DFT (PBEsol) predicts that B2 MgAu (Pm-3m) (remark: without LO-TO splitting) has a highest-frequency Γ mode without LO–TO splitting of 205 cm-1.
DFT (r2SCAN) predicts that PtSiS (Pmn21) (remark: without LO-TO splitting) has a highest-frequency Γ mode without LO–TO splitting of 459 cm-1.
DFT (PBEsol) predicts that trigonal MoVC2 (P-3m1) (remark: without LO-TO splitting) has a highest-frequency Γ mode without LO–TO splitting of 691 cm-1.
PET-OMAD-S (machine-learned potential) gives tetragonal CdZn2Se3 (I-4m2) (remark: without LO-TO splitting) a highest-frequency Γ mode without LO–TO splitting of 215 cm-1.
DFT (r2SCAN) predicts that BaLa2O4 (Fd-3m) (remark: without LO-TO splitting) has a highest-frequency Γ mode without LO–TO splitting of 488 cm-1.
DFT (LDA) predicts that rock-salt barium sulfide (Fm-3m) (at p = 1 GPa) (remark: without LO-TO splitting) has a highest-frequency Γ mode without LO–TO splitting of 160 cm-1. Experimentally, BaS (Fm-3m) at ambient pressure has a highest zone-centre phonon of 150 cm⁻¹ (infrared reflection TO mode).
r2SCAN+rVV10 predicts that trigonal Mg2BeBr6 (P-31m) (remark: without LO-TO splitting) has a highest-frequency Γ mode without LO–TO splitting of 339 cm-1.
MEAM (force field) predicts that cubic titanium carbide ([110]–[001] shear strain: +3.38%) (remark: without LO-TO splitting) has a highest-frequency Γ mode without LO–TO splitting of 697 cm-1.
DFT (PBEsol) predicts that rock-salt CaO (Fm-3m) (at 12 GPa) (remark: without LO-TO splitting) has a highest-frequency Γ mode without LO–TO splitting of 336 cm-1. In the lab, CaO (Fm-3m) at ambient pressure shows a highest zone-centre phonon of 295 cm⁻¹ (infrared dielectric response).
DFT (PBE) gives zinc-blende boron nitride (remark: without LO-TO splitting) a highest-frequency Γ mode without LO–TO splitting of 1026 cm-1. When BN (F-43m) is measured, the highest zone-centre phonon is 1056 cm⁻¹ (zinc blende (cubic), Raman scattering).
PET-OMAD-S (machine-learned potential) gives tetragonal Hf2NbCN2 (I4mm) (remark: without LO-TO splitting) a highest-frequency Γ mode without LO–TO splitting of 613 cm-1.
PBE+D3(BJ) predicts that rhombohedral zinc silicon nitride (ZnSiN2) (R3m) (remark: without LO-TO splitting) has a highest-frequency Γ mode without LO–TO splitting of 1005 cm-1.